Computed values

crystal & symmetry & case & measured & functional & result \\
\hline
V$_{2}$CoPt$_{6}$ & No. 69 & - & - & r2SCAN meta-GGA & logarithmic volume derivative of the magnetic moment 1.70; incompressibility K 235 GPa \\
K$_{4}$CaSi$_{2}$Se$_{2}$S$_{4}$ & No. 5 & - & - & r2SCAN meta-GGA & E$_{ST}$ (hole) 0.38 eV; STH level depth 1.05 eV \\
LaLuCu2O2Te2 & P4mm & - & - & r²SCAN+D3(BJ)-ATM & frequency of the lowest Γ-point optical mode (negative values denote imaginary frequencies) 39.35 cm^-1; one-third of the trace of the high-frequency dielectric tensor 8.306; orientationally averaged refractive index in the long-wavelength limit 2.882 \\
C15H15MnN4O5 & P-1 & - & - & r²SCAN+rVV10 shifted to the HSE06 gap & refractive index in the long-wavelength limit 1.75; optical permittivity ε$_{opt}$ 3.06; refractive index at a wavelength of 589 nm 1.79; Δn(λ → ∞) 0.136; Δn(589 nm) 0.146; Abbe number 27 \\
SrCaCuGeSi2 & Fmmm & - & - & r2SCAN meta-GGA & bulk elastic modulus 67 GPa \\
AlV$_{3}$O$_{9}$(100) & No. 15 & terminated by a half layer of Al over O & - & r2SCAN meta-GGA & calculated electronic band gap of the surface 2.50 eV \\
MgGe$_{2}$S$_{2}$ & No. 164 & - & - & r2SCAN meta-GGA & bulk elastic modulus 68 GPa \\
Ta$_{3}$Mo$_{4}$Cr & No. 123 & - & - & r2SCAN meta-GGA & heat of formation -0.07 eV/atom \\
nickel monoboride & No. 62 & - & NiB (Cmcm): volume 8.02 Å³/atom (diffraction) & revTPSS & volume per atom 7.8 A^3/atom \\
K$_{4}$Au$_{4}$Se$_{3}$S & No. 6 & - & - & r2SCAN meta-GGA & volume per atom 32.5 A^3/atom \\
NbZn$_{2}$Ga & No. 123 & Al dopant on a Ga site (Al$_{Ga}$), 1 of 8 replaced & - & r2SCAN meta-GGA & N(E) within ~0.4 eV of E$_{F}$ 0.214 states/eV per atom \\
C$_{12}$H$_{32}$CuF$_{2}$N$_{4}$O$_{4}$ & No. 2 & - & - & r²SCAN+rVV10 & effective DOS N$_{v}$ (T = 300 K) 7.6e+20 cm⁻³; E(VB) − E(VB−1) in the spin channel of the valence-band maximum 1.48 eV; absolute VBM↑–VBM↓ separation 1.33 eV \\
Ag2HgGeTe2S2 & C2 & holes & - & HSE06+SOC & maximum PF/τ at 300 K 13 ×10¹⁰ W/(m K² s); maximum PF/τ at 600 K 34 ×10¹⁰ W/(m K² s); maximum PF/τ at 900 K 50 ×10¹⁰ W/(m K² s) \\
Sm2Pt3Ge5 & Ibam & - & - & r2SCAN meta-GGA & Bader volume averaged over Sm sites 18.6 Å3; Bader volume averaged over Pt sites 22.7 Å3; Bader volume averaged over Ge sites 16.7 Å3 \\
AgMgAlF$_{6}$ & No. 163 & - & - & r2SCAN meta-GGA & m$_{e}$* 0.61 mₑ \\
Ca$_{2}$MgN$_{2}$ & No. 14 & at T = 300 K & - & r2SCAN meta-GGA & phonon frequency at 50% of cumulative κ$_{lat}$ (grain size 100 nm) 82 cm^-1; phonon frequency at 90% of cumulative κ$_{lat}$ (grain size 100 nm) 219 cm^-1 \\